Computed values

| compound | symmetry | system | method | remark | result | experimental value |
|---|---|---|---|---|---|---|
| Zr4N3O | Cmmm | - | MACE-MPA-0 (machine-learned potential) | - | lowest Γ-point phonon frequency excluding acoustic modes (imaginary reported as negative) 84.50 1/cm | - |
| VSe5 | Cmcm, no. 63 | - | LDA | - | spin polarisation near the Fermi level 52.11 %; highest spin magnetic moment among all atomic sites 0.996 Bohr magnetons | - |
| Bi2Se3 | P2_1/m, no. 11 | - | r2SCAN+rVV10 | without LO-TO splitting | highest optical phonon frequency at Γ 181 1/cm | Bi2Se3 (rhombohedral alpha, R-3m): highest zone-centre phonon 172 cm⁻¹ (single crystal, Raman spectroscopy) |
| SrAgP | P63/mmc | Si on P's site | HSE06 | - | trap level Et − Ev (-1/0) 0.00 eV; trap depth Ec − Et (-1/0) 0.89 eV | - |
| Ag2GaAlO4 | I-4 | holes | r2SCAN+SOC | The undoped crystal's own electrons and holes change the coefficient by 10 μV/K or more up to 10¹⁸ per cm³ at 600 K and up to 10¹⁹ at 900 K, and the second set's often at heavier doping and lower temperature too. Those values, of which some even have their sign reversed, hang on the gap, and on giving electrons and holes the same relaxation time. r2SCAN usually makes a gap too narrow. HSE06 gives these bands a gap of 1.95 eV | thermoelectric power (TEP) at 300 K with doping of 1e+18 per cubic centimetre 775 μV K⁻¹; thermoelectric power (TEP) at 300 K with doping of 1e+19 per cubic centimetre 576 μV K⁻¹; thermoelectric power (TEP) at 300 K with doping of 1e+20 per cubic centimetre 378 μV K⁻¹; thermoelectric power (TEP) at 300 K with doping of 1e+21 per cubic centimetre 184 μV K⁻¹ | - |
| Ca4AsSbO | I4mm | - | PBEsol | - | average electron effective mass 0.23 m₀ | - |
| ScPdAgAu | I-4m2, no. 119 | - | r2SCAN | - | plasma frequency ωp 4.49 eV; rms band velocity at the Fermi level 5.79 ×10⁵ m/s; λ × ρ0 15.3 ×10⁻¹⁶ Ω m²; minimum plasma energy ħω_p 4.32 eV; Drude plasma energy (maximum over directions) 4.80 eV; ρλ product along the best axis 12.6 ×10⁻¹⁶ Ω m² | - |
| rock-salt PbTe | Fm-3m | Te vacancy | r2SCAN+rVV10 with HSE06 band edges | further charges may be stable | trap level Et − Ev (0/+2) 0.78 eV; trap depth Ec − Et (0/+2) 0.37 eV | - |
| Na2PuF8 | I4/mmm, no. 139 | - | r2SCAN | - | E_above_hull 47 meV atom⁻¹; E_coh 4.11 eV atom⁻¹; theoretical density 4.68 g/cc; energy of formation including the spin-orbit interaction -3.017 eV atom⁻¹ | - |
| Sr2Ag3 | Immm | - | r2SCAN | - | mean Bader charge on strontium atoms 1.31 e; mean Bader charge on silver atoms -0.87 e | - |
| Ac3Al4Si6 | P-3m1, no. 164 | - | r2SCAN | - | number of electrons in occupied 6d states per Ac atom 2.3; band center ε_6d − EF of occupied Ac states -3.06 eV; number of electrons in occupied 5f states per Ac atom 0.4; band center ε_5f − EF of occupied Ac states -3.43 eV; number of electrons in occupied 3p states per Al atom 1.9; band center ε_3p − EF of occupied Al states -4.76 eV | - |
| LaAuSb2 | P4/nmm, no. 129 | - | r2SCAN+rVV10 | - | theoretical density 9.23 g/cc | - |
| Ni2Pd6Cu3 | P-1, no. 2 | - | r2SCAN | - | Fermi-level DOS projected onto Ni 3d orbitals (per eV per Ni atom) 1.04; Fermi-level DOS projected onto Pd 4d orbitals (per eV per Pd atom) 0.44; Fermi-level DOS projected onto Cu 3d orbitals (per eV per Cu atom) 0.17 | - |
| BaSbO3 | R-3, no. 148 | -0.75% (11-20) biaxial strain | SevenNet-0 (machine-learned potential) | without LO-TO splitting | highest optical phonon frequency at Γ 429 1/cm | unstrained BaSbO3 (breathing-distorted cubic perovskite, Fm-3m): highest zone-centre phonon 672 cm⁻¹ (powder, Raman scattering) |
| MgSnAsP | I212121 | - | r2SCAN+rVV10 and r2SCAN | - | dimensionless Fröhlich coupling strength for electrons 0.170; electron polaron binding energy Ep 6.5 meV; electron polaron effective mass 0.13 m₀; hole Fröhlich coupling constant 0.333; Eb (hole polaron) 13 meV; mean LO phonon frequency ωLO 38 meV | - |
| NbBS | R-3m, no. 166 | - | r2SCAN+rVV10 | - | Vzz at the Nb nucleus -3.89 ×10²¹ V/m²; EFG asymmetry parameter η at the Nb site 0.00; modulus of the niobium nuclear quadrupole coupling e²Qq/h 30.1 MHz; frequency of the uppermost Nb NQR line 5.02 MHz; Vzz at the B nucleus -0.26 ×10²¹ V/m²; EFG asymmetry parameter η at the B site 0.00 | - |
| Gd2AgSi3 | Imm2, no. 44 | - | r2SCAN | - | product of resistivity and electron mean free path along the least favourable axis 46.6 ×10⁻¹⁶ Ω m² | - |
| CoIn4 | Ccce, no. 68 | same cell size and shape as CoSn4 | PBEsol | - | calculated band gap 0.00 eV | - |
| hcp Lu | - | - | r2SCAN+rVV10 | - | elastic stiffness c33 103 GPa; elastic stiffness c44 37.2 GPa; elastic stiffness c66 33.7 GPa | C33 80.86 GPa (hcp, single crystal, 300 K), C44 26.79 GPa (hcp, single crystal, 300 K, adiabatic), C66 27.1 GPa (hcp, single crystal, 300.1 K) |
| Y2Ni3CuGe4 | P-4m2, no. 115 | - | r2SCAN | - | number of electrons in occupied 4d states per Y atom 2.2; band center ε_4d − EF of occupied Y states -2.80 eV; number of electrons in occupied 3d states per Ni atom 8.9; band center ε_3d − EF of occupied Ni states -2.21 eV; number of electrons in occupied 3d states per Cu atom 9.7; band center ε_3d − EF of occupied Cu states -3.54 eV | - |
| Mg2Al2Po5 | P-3m1 | - | r2SCAN+rVV10 | - | calculated band gap 0.11 eV | - |
| Ca5Ge2As6 | Pbam | - | r2SCAN | - | electron effective mass for density of states calculations 0.19 m₀; conduction-band effective DOS at 300 K 2e+18 per cm³; energy separation between the two lowest conduction bands 0.18 eV; hole effective mass 0.42 m₀; valence-band density-of-states effective mass 1.4 m₀; effective valence band density of states (300 K) 4.1e+19 per cm³ | - |
| C5N4 | R3c, no. 161 | - | r2SCAN+D3(BJ) | - | lowest Γ-point phonon frequency excluding acoustic modes (imaginary reported as negative) 50.77 1/cm | - |
| K2Al2Sb3 | P21/c | - | r2SCAN+rVV10 | - | valence-band separation Ev1 − Ev2 0.00 eV | - |
| MgP2 | Cmce, no. 64 | temp. 300 K | r2SCAN | - | κL,a 4.0 W/m·K; κL,b 2.9 W/m·K; lattice thermal conductivity along the c axis 3.6 W/m·K | - |
| In3AlN4 | Cm, no. 8 | - | r2SCANh | - | net magnetic moment μ 0.00 μB per atom | - |
| ZnMnCr4Se8 | F-43m, no. 216 | - | r2SCAN | - | local magnetic moment on Mn 4.21 Bohr magnetons; local magnetic moment on Cr 2.99 Bohr magnetons | - |
| Ir4PtGa5 | P4/mmm | - | r2SCAN | - | product of resistivity and electron mean free path along the least favourable axis 16.5 ×10⁻¹⁶ Ω m² | - |
| BaRhIn | Pnma | - | r2SCAN | - | product of resistivity and electron mean free path along the least favourable axis 25.4 ×10⁻¹⁶ Ω m² | - |
| Ba3ZnNb2O9 | P-3m1, no. 164 | neutral Zn vacancy (V_Zn), μ_Zn at the Zn-rich limit | r2SCAN | - | defect formation energy without geometry optimisation 7.83 eV; net magnetic moment change Δμ 0.0 Bohr magnetons | - |
| CaCo2(P2O7)2 | P1 | - | r2SCAN+U | - | E_above_hull 49 meV atom⁻¹; theoretical density 3.38 g/cc | - |
| HfMn3B2 | P6/mmm | - | r2SCAN | - | product of resistivity and electron mean free path along the least favourable axis 18.5 ×10⁻¹⁶ Ω m²; spin polarization P of the electric current 41 % | - |